DFT results

Compound & Symmetry & Case & Functional & Remark & Result & measured \\
\hline
Cd$_4$TeSe$_3$ & No. 215 & - & GW (G₀W₀@r2SCAN) & - & calculated minimum direct energy gap 1.59 eV; quasi-particle pole strength at the valence band top 0.77; QP renormalization factor Z$_{CBM}$ 0.80; calculated energy gap including spin-orbit interaction 1.43 eV; calculated minimum direct band gap with spin-orbit coupling 1.43 eV & - \\
Ca4MgFe8O17 & P1 & (111) surface & r2SCAN+U+rVV10 & may be polar & surface energy per unit area 1.56 J m⁻² & - \\
Fm-3m ScAs(100) on Cmc21 Bi2GeO5(110), fit 2 & - & - & r2SCAN+rVV10 & this method failed a lab check: work of separation & separation work 0.855 J m⁻² & - \\
RbHSO4 & Pc & interstitial Rb, in the growth that favours it most & r2SCAN with HSE06 band edges & further charges may be stable & formation energy ΔE$_f$ with the Fermi level at the center of the bandgap 2.77 eV & - \\
Sr2AlNbO6 & Fm-3m & -3% biaxial strain in the (001) plane & LAK & doubtful & harmonic average of the effective mass of holes over crystal directions 1.180 mₑ & - \\
Cr$_3$TaS$_8$ & No. 187 & - & DFT-r2SCAN & - & formation energy -0.79 eV atom⁻¹ & - \\
MnFeF$_4$ & No. 30 & - & DFT-HSE06 & - & calculated band-gap energy 3.49 eV & - \\
zinc-blende MnTe & - & T/K = 300 & r2SCAN+rVV10 & - & 50% thermal conductivity accumulation frequency 28 1/cm; 90% thermal conductivity accumulation frequency 52 1/cm & - \\
Be2SiO4 & R-3 & - & LAK & - & bulk modulus 190 GPa & bulk modulus = 212.8 GPa (isotropic average of measured elastic constants) \\
Hg$_2$SSe & No. 141 & - & TM & doubtful: it includes the strain energy of another functional's geometry & formation energy -0.07 eV atom⁻¹ & - \\
Pr2Pd2O7 & Fd-3m & - & DFT-r2SCAN & - & effective mass of electrons 0.96 mₑ & - \\
FeAs2S4 & Pnma & - & DFT-r2SCAN & - & theoretical density 3.79 g/cc; energy relative to the most stable decomposition products 89 meV atom⁻¹; cohesive energy of the solid 3.40 eV atom⁻¹ & - \\
MgCd$_7$O$_8$ & No. 156 & point defect H$_{i}$, Δμ at the growth limit of lowest defect ΔH$_f$ & r2SCAN with HSE06 band edges & - & ΔE$_f$(q = +1) with the Fermi energy at the VBM -1.26 eV & - \\
CaRuPtGe$_2$ & No. 119 & - & DFT-r2SCAN & - & formation energy -0.74 eV atom⁻¹ & - \\
MgZnSSe & No. 10 & under an applied pressure of 3 GPa & DFT-r2SCAN & - & length of lattice vector a 6.379 angstrom; b lattice parameter 3.677 angstrom; c 6.386 angstrom; theoretical density 4.723 g/cc; mean nearest-neighbour distance 2.579 angstrom; d$_{min}$(Se–first shell) 2.626 angstrom & - \\
Y$_6$Bi$_5$Se & No. 12 & - & r2SCAN+rVV10 & - & hyperbolic window width 0.00 eV; average interband dielectric loss factor ε″ over the 800–2500 nm band 4.3 & - \\
NbCo$_2$Ga & No. 225 & - & DFT-HSE06 & - & calculated band-gap energy 0.00 eV & - \\
CaC$_2$-II & No. 15 & - & DFT-r2SCAN & - & bulk modulus 56 GPa & CaC2 (CaC2-I, tetragonal, I4/mmm): bulk modulus = 62 GPa (powder, in situ high-pressure XRD) \\
Pd$_3$AuBi$_2$Sb$_6$ & No. 148 & - & PET-OMat-S (machine-learned potential) & - & V/N 24.9 Å^3/atom & - \\
GaAs$_{1-x}$P$_x$ (x = 0.6875)–In$_x$Al$_{1-x}$As (x = 0.3125) heterointerface (substrate: GaAs(001)) & - & - & HSE06+SOC & - & conduction-band offset (In$_{0.3125}$Al$_{0.6875}$As minus GaAs$_{0.3125}$P$_{0.6875}$) 0.036 eV; valence-band offset (GaAs$_{0.3125}$P$_{0.6875}$ minus In$_{0.3125}$Al$_{0.6875}$As) 0.062 eV; calculated band gap of GaAs$_{0.3125}$P$_{0.6875}$ 1.656 eV; calculated band gap of In$_{0.3125}$Al$_{0.6875}$As 1.754 eV & - \\
Ti$_2$RuRh & No. 225 & recoil-free γ-ray resonance absorption by ruthenium-99 & DFT-r2SCAN & - & δ(Ru) relative to metallic Ru 0.03 mm/s; quadrupolar coupling constant at the Ru nucleus 0.00 mm/s & - \\
tetragonal MnIr(110)/InSe(0001) [P-6m2] stack & - & - & r2SCAN+rVV10 & this method failed a lab check: work of separation & separation work 1.25 J m⁻² & - \\
w-BAs & - & - & DFT-r2SCAN & - & distance to the convex hull 30 meV atom⁻¹; cohesive energy of the solid 4.62 eV atom⁻¹; theoretical density 5.21 g/cc & BAs (zincblende, F-43m): density = 5.22 g/cm³ (300 K) \\
tetragonal BaO$_2$ & No. 139 & - & strained cells' levels (r2SCAN, without spin-orbit coupling) & - & deformation potential constant E$_1$ for electrons 1.5 eV & - \\
zircon-type GdVO$_4$ & - & T/K = 600 & DFT-r2SCAN & - & cubic-to-harmonic force ratio in percent at classical thermal displacements 19; percentage share of four-phonon interactions in the scattering of heat-conducting phonons 12; off-diagonal contribution to lattice thermal conductivity in percent 11 & - \\
melilite-type Ho$_2$Be$_2$SiO$_7$ & - & p-type conduction & r2SCAN+SOC & The holes are so heavy that they may hop rather than move in bands, which the calculation assumes & thermoelectric power at 300 K and a carrier density of 1e+18 cm⁻³ 779 μV K⁻¹; thermoelectric power at 300 K and a carrier density of 1e+19 cm⁻³ 581 μV K⁻¹; thermoelectric power at 300 K and a carrier density of 1e+20 cm⁻³ 384 μV K⁻¹; thermoelectric power at 300 K and a carrier density of 1e+21 cm⁻³ 195 μV K⁻¹ & - \\
BaMg$_2$Sb$_2$ & No. 164 & point defect O$_{Sb}$ & r2SCAN+rVV10 with HSE06 band edges & - & no-phonon line energy for hole trapping by the defect in charge state 0 0.85 eV; reorganisation energy λ for hole capture by a centre of charge 0 0.29 eV; average vibrational quantum for hole capture by a center of charge 0 34 meV; S (Huang–Rhys, lower bound) for h⁺ capture at q = 0 8.4; classical activation energy for non-radiative capture of a hole by the defect with charge 0 0.28 eV; peak emission energy E$_{em}$ for hole capture at charge 0 (if radiative) 0.57 eV & - \\
HoPt & No. 62 & - & DFT-r2SCAN & - & ħω_p 4.1 eV; Fermi-surface rms of the electron group velocity 0.51 ×10⁶ m/s; Allen–Dynes logarithmically averaged phonon energy 9.4 meV; Allen–Dynes root-mean-square phonon frequency ω$_2$ 11 meV; λ⟨ω²⟩ 34 meV²; phonon energy ħω where cumulative λ(ω) reaches λ/2 10 meV & - \\
NaH2N & Pmmn & - & DFT-PBEsol & - & formation energy -0.38 eV atom⁻¹ & NaH2N (Fddd): formation enthalpy = -123.8 kJ/mol (298.15 K) \\
Sc4Cu2GaAl & R-3m & - & DFT-r2SCAN & - & V/N 18.2 Å^3/atom & - \\
Ta$_{0.34}$Zr$_{0.3}$Y$_{0.2}$Sc$_{0.16}$O$_{1.99}$ glass & - & - & r2SCAN+rVV10 & a learned potential made the glass & average Born effective charge of O -2.48 e; average Born effective charge of Sc 3.84 e; average Born effective charge of Ta 5.73 e; average Born effective charge of Y 3.97 e; average Born effective charge of Zr 5.17 e & - \\
Ag6CrO8Si & I41/amd & temperature: 300 K & DFT-r2SCAN & - & median speed of heat-carrying phonons 1.7 km s⁻¹; median phonon lifetime (heat-carrying modes) 4.5 ps & - \\